Computed values

Within r²SCAN, hexagonal YPt4B [P6/mmm] is found to have an electronic density of states N(E_F) with SO coupling of 0.34 per eV per atom and a cohesive energy E_c including the spin-orbit interaction of 5.95 eV per atom. hexagonal LiClO4·3H2O [P63mc] was studied in r²SCAN (remark: signs depend on the cell's orientation), where its second-order non-linear optical coefficient d33 equals -0.34 pm/V and its second-order non-linear optical coefficient d31 equals 0.29 pm/V. Within r²SCAN, monoclinic Na2Li2TcO4 [C2/m] is found to have a largest sphere-integrated spin magnetisation of 1.70 μB. Within r²SCAN, Ge(110) contacted by TiOs is found to have an interfacial energy of 1.08 J m-2. a W(110) coating on AlF3(01−12) was studied in r2SCAN+rVV10, where its interfacial separation equals 2.08 Å. Within HSE06 with spin–orbit coupling, electrons in the conduction band of monoclinic SbTeSe [C2/m] is found to have a peak thermoelectric power factor per relaxation time at room temperature of 13 ×10¹⁰ W/(m K² s), a peak thermoelectric power factor per relaxation time at 600 K of 35 ×10¹⁰ W/(m K² s) and a peak thermoelectric power factor per relaxation time at 900 K of 60 ×10¹⁰ W/(m K² s). Within r²SCAN, Rb2NaInF6 [I4/m] (remark: doubtful) is found to have a volume of 16 A^3/atom. Within HSE, monoclinic AsSe2 [C2/m] is found to have a computed energy gap of 1.1 eV. Within r2SCAN+rVV10, Rb2S(111)/WSe2(0001) is found to have a W_sep of 0.254 J m-2, a shortest distance across the interface of 3.60 Å and a potential step due to the interface dipole of -1.03 eV. Within r²SCAN, cubic PdCuAl2 [Fm-3m] is found to have an average DOS within approximately ±0.2 eV of the Fermi level of 0.196 states/eV per atom and a Fermi velocity averaged over the Fermi surface of 12.42 10⁵ m/s. Hole carriers in tetragonal Ba2ZnF6 [I4/mmm] was studied in r2SCAN with spin–orbit coupling, where its thermoelectric power at room temperature and a carrier density of 1e+18 cm⁻³ equals 803 μV/K, its thermoelectric power at room temperature and a carrier density of 1e+19 cm⁻³ equals 604 μV/K, its thermoelectric power at room temperature and a carrier density of 1e+20 cm⁻³ equals 406 μV/K and its thermoelectric power at room temperature and a carrier density of 1e+21 cm⁻³ equals 205 μV/K. tetragonal Y2RhAuC [P4/mmm] was studied in r²SCAN, where its electronic density of states N(E_F) with SO coupling equals 0.27 per eV per atom. 2H beta-GaSe (+0.5% uniaxial strain along [0001]) was studied in HSE06+D3, where its absorption edge at α = 10 μm⁻¹ equals 3.623 eV, its R at 589 nm equals 21.77 %, its n at 589 nm equals 2.750, its extinction coefficient k at 589 nm equals 0.019, its n at 193 nm equals 2.035 and its extinction coefficient k at 193 nm equals 2.098. Experiment gives unstrained GaSe (phase not stated) a refractive index of 3 (at 514 nm). Within r²SCAN, Na2Np2HfS6 [C2/m] is found to have a site-resolved magnetic moment (Np) of 3.59 μB and a site-resolved magnetic moment (Hf) of 0.06 μB. Within r2SCAN+U, rhombohedral NiGa2O4 [R3m] is found to have a computed lowest direct bandgap of 2.04 eV. Experiment gives NiGa2O4 (alloy, Fd-3m) a band gap of 3.8 eV (film, spectroscopic ellipsometry). a Bi2Te2Se/HfNBr heterobilayer was studied in r2SCAN+rVV10 with HSE06 band edges (remark: this method failed a lab check: barrier for holes), where its valence band lineup (bottom layer measured from the top layer) equals -1.380 eV.